Simulation summary

HSE06 predicts that strontium lead sulfide (SrPb$_{2}$S$_{3}$) (#164) has a calculated energy gap of 1.76 eV.
HSE06 predicts that CdInAlTe4 (I-4) has a calculated energy gap of 2.12 eV.
HSE06 predicts that Bi2MgTeO6 (R-3) has a calculated energy gap of 2.11 eV.
r²SCAN+SOC gives intermetallic NbMo$_{2}$Pt (#131) a calculated energy gap of 0.00 eV.
DD-r²SCANH with spin-orbit coupling gives Rb$_{5}$LuO$_{8}$ (#23) a calculated energy gap of 5.61 eV.
revPBE+D3(BJ) predicts that aluminum arsenide has a calculated energy gap of 1.55 eV. In the lab, AlAs (F-43m) shows a band gap of 2.17 eV (298 K).
HSE06 predicts that cesium lithium fluoride (CsLiF$_{2}$) (#15) has a calculated energy gap of 8.40 eV.
HSE06 gives BiGeAsO$_{6}$ (#149) a calculated energy gap of 4.02 eV.
LDA predicts that cubic perovskite CsCdF3 (Pm-3m) (-0.8% biaxial strain in the (001) plane) has a calculated energy gap of 3.22 eV.
PBE gives zirconium tungsten aluminum carbide (ZrWAlC) (#187) a calculated energy gap of 0.00 eV.
PBE+D3(BJ) predicts that 2H-tin(IV) sulfide (#164) ((0001)-plane biaxial strain: +0.8%) has a calculated energy gap of 1.11 eV. Measurements on unstrained SnS2 (hexagonal, P-3m1) find a band gap of 2.3 eV.
HSE06 gives NaAuO2 (Pmna) a calculated energy gap of 2.64 eV.
r²SCANh predicts that RbNiMoF6 (F-43m) has a calculated energy gap of 3.00 eV.
r²SCAN gives potassium silver fluoride (K$_{5}$Ag$_{3}$F$_{12}$) (#2) a calculated energy gap of 0.42 eV.
LDA predicts that Zr4Mo2BN (P-3m1) has a calculated energy gap of 0.00 eV.
HSE06@PBE predicts that Mg$_{2}$SiGeO$_{6}$ (#8) has a calculated energy gap of 5.34 eV.
GW (G0W0 from LDA) gives aluminum nitride (#216) a calculated energy gap of 4.85 eV. In experiments on AlN (F-43m), the band gap is 5.34 eV (zincblende).
r²SCAN gives lead metastannate (#161) a calculated energy gap of 2.12 eV. Experimentally, PbSnO3 (Fd-3m) has a band gap of 2.8 eV (powder, UV-vis diffuse reflectance).
HSE06 predicts that CaPdF6 (R-3m) has a calculated energy gap of 4.15 eV.
HSE06 predicts that KH$_{2}$BrCl$_{2}$ (#44) has a calculated energy gap of 6.23 eV.
HSE06 predicts that Te$_{3}$O$_{7}$ (#5) has a calculated energy gap of 3.65 eV.
rSCAN predicts that a 2D sheet of α-germanium monoselenide (1-layer) has a calculated energy gap of 1.29 eV. Experiment gives GeSe (Pnma) a band gap of 1.26 eV (nanostructure, 4 layers, diffuse reflectance).
r²SCAN gives intermetallic Tc$_{2}$OsZn (#225) a calculated energy gap of 0.00 eV.
HSE06 gives copper titanium oxide (Cu$_{2}$TiO$_{3}$) (#12) a calculated energy gap of 2.22 eV.